Within HSE06, a (010) slab of sodium tetraiodoaluminate (NaAlI4) (#62) (top layer a half-occupied layer of I, then NaAlI2, from the bulk band edges) is found to have a conduction band minimum below the vacuum level of 2.8 eV.
Within r2SCAN, a (001) slab of RuGa3 (#136) (top layer RuGa, then Ga, from the bulk band edges) is found to have a conduction band minimum below the vacuum level of 4.1 eV.
Ba2Mn2O5 (#55) was studied in r2SCAN+U, where its incompressibility equals 118 GPa.
Within r2SCAN+rVV10 with HSE06 band edges, a N dopant on a Te site (N_Te) in rock-salt lead telluride (#225) (Δμ at the growth limit of lowest defect ΔHf) is found to have a formation energy (EF = Eg/2) of 3.30 eV.
Pt5Zn (#65) was studied in r2SCAN, where its incompressibility equals 248 GPa.
Within revPBE+D3, LaNiO2 (P4/mmm) is found to have an incompressibility of 152 GPa.
Within an estimate of Ce³⁺'s light (PBEsol ΔSCF and a learned potential's force constants, scaled to measurement), LiYMgB2N4 (#10) is found to have a predicted energy of the 5d–4f luminescence of Ce³⁺ of 2.22 eV.
Within r2SCAN+U, Ba2MnNbO6 (#139) is found to have a NN Mn–O separation of 1.95 Å, a NN Nb–O separation of 1.97 Å and a NN Ba–O separation of 2.81 Å.
zinc oxide (ZnO) (#108) (biaxial ε∥ = -1.5%, (110) plane) was studied in r2SCAN, where its calculated Eg equals 1.4 eV. Measurements on unstrained ZnO (phase not stated) find a band gap of 3.2 eV (probably optical gap).
Within HSE06, a thin film exposing the (100) face of Hf2IrSi2 (≈8-Å-thick layer with the outermost Ir substituted by Co, indices in the ordered crystal's lattice basis) is found to have a calculated Eg of 0.0 eV.
Ti3CN2 (#71) was studied in PBEsol+DMFT, where its largest long-lived d-shell local moment in the paramagnetic state equals 0.087 μ_B, its largest instantaneous d-electron local moment equals 1.449 μ_B and its QP mass enhancement equals 1.136.
Within r2SCAN, a (11-21) slab of Fe2P-type Pt2Ge (#189) (alternative slab cut) (remark: perhaps lowered by a distortion) is found to have an E_surf of 1.2 J m-2.
Holes in Ba2PtH6 (#64) was studied in r2SCAN + spin-orbit coupling, where its thermopower S with 1e+18 carriers/cm³ at 600 K equals 769 μV K⁻¹, its thermopower S with 1e+19 carriers/cm³ at 600 K equals 570 μV K⁻¹, its thermopower S with 1e+20 carriers/cm³ at 600 K equals 371 μV K⁻¹ and its thermopower S with 1e+21 carriers/cm³ at 600 K equals 165 μV K⁻¹.
CuCo2Fe3(PO4)6 (#1) was studied in r2SCAN+U, where its average net Bader charge per Cu atom equals 1.59 e, its average net Bader charge per Co atom equals 1.76 e, its average net Bader charge per Fe atom equals 2.06 e, its average net Bader charge per P atom equals 3.90 e and its average net Bader charge per O atom equals -1.44 e.
Within r2SCAN+rVV10 shifted to the HSE06 gap, K2YSbSe4 (P2/m) is found to have a n (λ = 589 nm, E nearly ⊥ ab) of 2.77, a refractive index nb at 589 nm of 3.25 and an index of refraction at 7° to the a-axis for a wavelength of 589 nm of 3.36.
Within r2SCAN, TiIrAu (C2/m) is found to have a CIELAB lightness L* of 79, a CIELAB a* (+ red, − green) of 0.00, a yellowness (b*) of 4 and a metric chroma C*ab of 4.